DFT results

With HSE06 hybrid DFT, we obtain for GaSc2Al3N6 in P3m1 a calculated minimum vertical band gap of 2.578 eV.
With HSE06 hybrid DFT, we obtain for monoclinic SrLaAgSe3 in C2/m ((010) biaxial strain, ε = -1.5%) a calculated minimum vertical band gap of 1.790 eV, a strain energy E_s of 3.517 meV per atom and an average in-plane stress (σ_xx + σ_yy)/2 (tensile > 0) of -1.304 GPa.
Calculations on tetragonal SnSi2 in I4_1/amd (+1.6% biaxial strain in (110), no Poisson relaxation) with HSE06 hybrid DFT yield a calculated minimum vertical band gap of 0.595 eV.
Calculations on Sn3Zr2SSe9 in P3m1 (+3% uniaxial strain along [11-20]) with rev-vdW-DF2 yield a calculated minimum vertical band gap of 0.692 eV.
With HSE06@PBE, we obtain for hexagonal zinc sulfide (ZnS) in P6_3/mmc a calculated minimum vertical band gap of 2.812 eV. In the lab, ZnS (zincblende, F-43m) shows a band gap of 3.68 eV (300 K).
With HSE06+D3, we obtain for monoclinic C6F4I2 in P2_1/c ((001) biaxial strain, ε = +1%) a calculated minimum vertical band gap of 4.006 eV.
Calculations on monoclinic Cs2SrMg2S4 in C2/m with PBEsol0 yield a calculated minimum vertical band gap of 4.312 eV.
With HSE06 hybrid DFT, we obtain for monoclinic LaBiO4 in C2/c a calculated minimum vertical band gap of 2.692 eV.
Calculations on rock-salt strontium oxide in Fm-3m ((110) biaxial strain, ε = -2.4%) with mTASK yield a calculated minimum vertical band gap of 5.392 eV. In the lab, SrO (Fm-3m) shows a smallest direct gap of 5.79 eV (at X, at an unstated temperature, by optical measurements, on a single crystal).
With r2SCAN meta-GGA, we obtain for CaZrN2 in R-3m (on the lattice of SrZrN2) a calculated minimum vertical band gap of 1.550 eV.
Calculations on the cubic Fr2PdBr6 (111) surface in Fm-3m (t_film = 6.2 Å) with BEEF-vdW yield a calculated minimum vertical band gap of 1.193 eV.
Calculations on orthorhombic bismuth phosphate (BiPO4) in Cmcm with HSE06 hybrid DFT yield a calculated minimum vertical band gap of 5.436 eV.
Calculations on orthorhombic Pb3SnSe4 in Cmmm with HSE06 hybrid DFT yield a calculated minimum vertical band gap of 0.377 eV.
With GW (G0W0@HSE06), we obtain for trigonal ordered Ba0.5Ca0.5AgAs in P-3m1 (uniaxial strain ε = -0.75% along [11-20]) a calculated minimum vertical band gap of 0.483 eV.
With HSE06 hybrid DFT, we obtain for trigonal NaInHfF6 in P312 ((10-10) biaxial strain, ε = +1%) a calculated minimum vertical band gap of 5.623 eV, a strain energy E_s of 0.061 meV per atom and an average in-plane stress (σ_xx + σ_yy)/2 (tensile > 0) of 0.273 GPa.
With HSE12s, we obtain for the orthorhombic ordered In0.2Al0.8As0.6Sb0.4 (010) surface in Imm2 (t_film = 8.4 Å) a calculated minimum vertical band gap of 1.727 eV.